When ZrGeO4 (I41/a) at ambient pressure is measured, the volume is 10.41 Å³/atom (diffraction). PET-OMAD-S (machine-learned potential) predicts that zirconium germanate in I4_1/a (under an applied pressure of 10 GPa) has a volume of 10.0 Å³/atom. HSE12s predicts that CaAg5In in I-4m2 has a volume of 20.9 Å³/atom. DFT (r2SCAN) predicts that Ni2Pd6Cu in Fmmm has a volume of 13.8 Å³/atom. DFT (r2SCAN) predicts that HfAlC in Pmma has a volume of 13.6 Å³/atom. DFT (r2SCAN) predicts that Fe6Pd12Cu in R-3 has a volume of 14.1 Å³/atom. rev-vdW-DF2 gives ordered Ge0.5Sn0.5S0.75Se0.25 in R3m a volume of 24.2 Å³/atom. DFT (r2SCAN) predicts that V6PtSb in Pm-3 has a volume of 14.4 Å³/atom. hybrid DFT (HSE06) predicts that Mg2AlSbN4 in Pmn2_1 has a volume of 12.5 Å³/atom. r2SCAN+rVV10 gives Cu2HfSe3 in P21/m a volume of 21.4 Å³/atom. DFT (r2SCAN) gives LaSi4C4 in P-6m2 a volume of 18.4 Å³/atom. DFT (r2SCAN) gives Mg2ZrCo in P4mm a volume of 19.2 Å³/atom. DFT-LDA gives HgAlGaSe2 in C2/m a volume of 25.7 Å³/atom. PET-OMat-S (machine-learned potential) predicts that Y2Ni4AlSi3 in P-4m2 (-1.6% isotropic strain within the (001) plane) has a volume of 15.0 Å³/atom. hybrid DFT (HSE06) predicts that HfPdCu in I4mm has a volume of 16.1 Å³/atom. DFT (r2SCAN) predicts that Ba2Zn2Ga3 in C2/m has a volume of 26.8 Å³/atom. DFT (r2SCAN) predicts that ScAu7Zn5 in Imm2 has a volume of 16.8 Å³/atom. DFT (PBEsol) predicts that Sr2AlBiO6 in I4/m has a volume of 12.5 Å³/atom. PET-OMat-S (machine-learned potential) predicts that IrGe2 in I4/mcm has a volume of 16.4 Å³/atom. DFT (r2SCAN) predicts that ZnAl4 in R-3m has a volume of 15.7 Å³/atom. DFT (r2SCAN) gives Sr2Ir2InSn3 in Cm a volume of 24.3 Å³/atom. PET-MAD-S 1.6 (machine-learned potential) gives Nb5Ni2 in I4/mmm (under an applied pressure of 8 GPa) a volume of 15.2 Å³/atom. DFT (r2SCAN) gives Tm3Pt in Pnma a volume of 26.0 Å³/atom. DFT (r2SCAN) predicts that Na2SrF4 in I41/amd has a volume of 14.1 Å³/atom. DFT (r2SCAN) gives Zn2SiGeP2Sb2 in P1 (1 + 1 superlattice) a volume of 23.3 Å³/atom. DFT (r2SCAN) predicts that Ca6CuZn2 in Immm has a volume of 30.5 Å³/atom. DFT-LDA gives CsCl-type TiCo (remark: doubtful) a volume of 12.2 Å³/atom. PET-OMat-S (machine-learned potential) predicts that Al2BiAsTe4 in P2/m has a volume of 28.0 Å³/atom. DFT (r2SCAN) predicts that HfNb2VN4 in P3m1 has a volume of 10.4 Å³/atom. hybrid DFT (HSE06) gives K6Mg3As4S14 in I2_13 a volume of 27.8 Å³/atom. PET-MAD-S 1.6 (machine-learned potential) gives ordered Hg0.25Zn0.75Se0.25Te0.75 in Amm2 a volume of 28.7 Å³/atom. r2SCAN+rVV10 gives ordered Cd0.75Zn0.25Te in R3m a volume of 33.2 Å³/atom. rSCAN gives YScAu2Si2 in P3m1 (at 12 GPa) a volume of 17.4 Å³/atom.